Computed values

compound & space group & case & functional & remark & result & measured \\
\hline
InB3N4 & Cm & (001) biaxial strain, ε = -1% & DFT (PBEsol) & - & energy difference ΔE with respect to the unstrained lattice 3.025 meV per atom; average in-plane stress (tensile positive) -5.385 GPa & - \\
Sr5PbS6 & C2/m & - & r2SCAN+rVV10 shifted to the HSE06 gap & - & direct absorption onset at α = 1 μm⁻¹ 3.89 eV; calculated excess of the optical onset over the energy gap 0.51 eV; direct absorption onset at α = 10 μm⁻¹ 4.33 eV; direct optical absorption coefficient α at λ = 589 nm 0.00 per μm; maximum theoretical PV efficiency for a 0.5-micrometer-thick absorber (direct absorption only) 0.3 % & - \\
glaserite-type K3YV2O8 & - & - & r2SCAN meta-GGA & - & average volume per atom 16.3 Å^3/atom & volume = 16.37 Å³/atom (293 K, diffraction) \\
Ag2B & Fm-3m & - & PET-OMAD-S (machine-learned potential) & - & average volume per atom 14.1 Å^3/atom & - \\
Sr2LaNbO6 & C2/m & - & evGW+BSE & doubtful & E_b (lowest direct exciton) 1.012 eV; lowest bright exciton energy 4.890 eV; BSE refractive index at 589 nm 2.045 & - \\
BaSrGa4O8 & Imm2 & - & r2SCAN meta-GGA & - & Ba a-axis RMS displacement at 298 K 0.095 Å; rms displacement u_rms of Ba along [010] at T = 298 K 0.096 Å; rms displacement of Ba along c at 298 K 0.125 Å; Sr a-axis RMS displacement at 298 K 0.087 Å; rms displacement u_rms of Sr along [010] at T = 298 K 0.083 Å; rms displacement of Sr along c at 298 K 0.092 Å & - \\
Ba6Sr5 & Immm & - & r2SCAN meta-GGA & - & calculated band-gap energy 0.00 eV & - \\
americium & Fm-3m & - & r2SCAN meta-GGA & - & C_abs/V of a small sphere in water (400–700 nm) 17 μm²/μm³; C_abs/V of a small sphere in water (700–1350 nm) 5.2 μm²/μm³ & - \\
RbPu2SbS8 & Cm & - & r2SCAN+rVV10 & - & S–S nearest-neighbor distance 2.06 Å; minimum Sb–S interatomic distance 2.44 Å; minimum Pu–S interatomic distance 2.70 Å; minimum Rb–S interatomic distance 3.22 Å & - \\
Mg2AlVO6 & R3 & - & r2SCAN meta-GGA & - & electron polaron coupling constant α 5.16; α_h 2.92; hole polaron stabilization energy 264 meV; polaron mass for holes 3.9 m0; average longitudinal optical (LO) phonon energy 87 meV & - \\
InAlO3 & P6_3/mmc & - & r2SCAN shifted to the HSE06 gap & - & refractive index for 589 nm light polarised normal to the c axis 1.89; refractive index at 589 nm for light polarized along c 1.85 & - \\
InSc2Al2N5 & Imm2 & - & r2SCAN meta-GGA & - & calculated band-gap energy 2.51 eV & - \\
hexagonal elpasolite Cs2NaAlF6 & - & free holes & r2SCAN+SOC & The holes are so heavy that they may hop rather than move in bands, which the calculation assumes & S (600 K, doping 1e+18 cm⁻³) 897 uV/K; S (600 K, doping 1e+19 cm⁻³) 699 uV/K; S (600 K, doping 1e+20 cm⁻³) 501 uV/K; S (600 K, doping 1e+21 cm⁻³) 307 uV/K & - \\
AgInGeSe4 & I-4 & T = 300 K & r2SCAN+rVV10 & - & lattice contribution to the thermal conductivity along a within one grain of size 100 nm 1.4 W/mK; κ_L along b in a single 100 nm grain 1.4 W/mK; κ_L along c in a single 100 nm grain 1.2 W/mK & - \\
FeAlO(PO4) & P2_1/c & - & r2SCAN+U & - & single-axis rms displacement u_rms (Fe, 298 K) 0.084 Å; single-axis rms displacement u_rms (Al, 298 K) 0.073 Å; single-axis rms displacement u_rms (P, 298 K) 0.071 Å; single-axis rms displacement u_rms (O, 298 K) 0.094 Å & - \\
Ag5Ni2F12 & C2/m & - & r2SCAN+U & - & magnetization 0.13 T & - \\
1T-germanium disulphide & P-3m1 & carriers: electrons & PBEsol, with HSE06's band energies & - & electron mobility μ_e along the most favorable axis, from full electron–phonon matrix elements 99 cm2/V·s; μ_e ⊥ c (tetragonal, trigonal or hexagonal) 99 cm2/V·s; c-axis electron mobility (tetragonal, trigonal or hexagonal) 43 cm2/V·s; μ(m*_DOS/m_0)^(3/2) for electrons 160 cm2/V·s; momentum relaxation time τ_m of electrons 18 fs; thermopower magnitude at an electron density of 10¹⁸ cm⁻³ from the same model 490 uV/K & - \\
CuZn2AlTe4 & I-42m & Zn-site Co & HSE06 hybrid DFT & - & (-1/0) level relative to the valence band maximum 1.36 eV; (-1/0) level's depth below the conduction band minimum 0.90 eV & - \\
rock-salt ScN & Fm-3m & (100) surface & r2SCAN meta-GGA & on (100), next to N and Sc & E_a(H2* dissociation, r2SCAN) 0.60 eV; activation barrier E_a for dissociative adsorption of H2(g) calculated with the r2SCAN functional 0.53 eV; r2SCAN final-state (FS) energy of H2 split into neighbouring adsorbates 0.41 eV; energy of the H2 dissociation transition state with the r2SCAN functional 0.53 eV & - \\
La2In2Sn & Cmcm & - & r2SCAN meta-GGA & - & Sn-site V_zz -10.2 ×10²¹ V/m²; EFG asymmetry parameter η at the Sn site 0.13 & - \\
Se2Cl & C2/m & - & RPA@r2SCAN & - & formation energy -0.09 eV per atom & - \\
Hg2CdSeS2 & Cmc2_1 & - & r2SCAN+rVV10 & - & average phonon frequency 140 cm⁻¹; first-moment Debye temperature 268 K; maximum phonon gap 43 cm⁻¹; phonon zero-point energy E_ZP 26.0 meV per atom; c_V(298 K) 0.216 kJ/(kg K) & - \\
interface between a-Al0.5Sc0.5O0.91N0.39 and GaN & - & - & r2SCAN with hybrid band edges & a learned potential made the glass; this method failed a lab check: barrier for electrons & ΔE_c (insulator relative to the semiconductor) 1.36 eV & - \\
Gd2Sn2O7 & C2/m & - & EV93 & - & calculated band-gap energy 2.94 eV & Gd2Sn2O7 (Fd-3m): band gap = 4.9 eV (experimental value quoted from Pei et al.) \\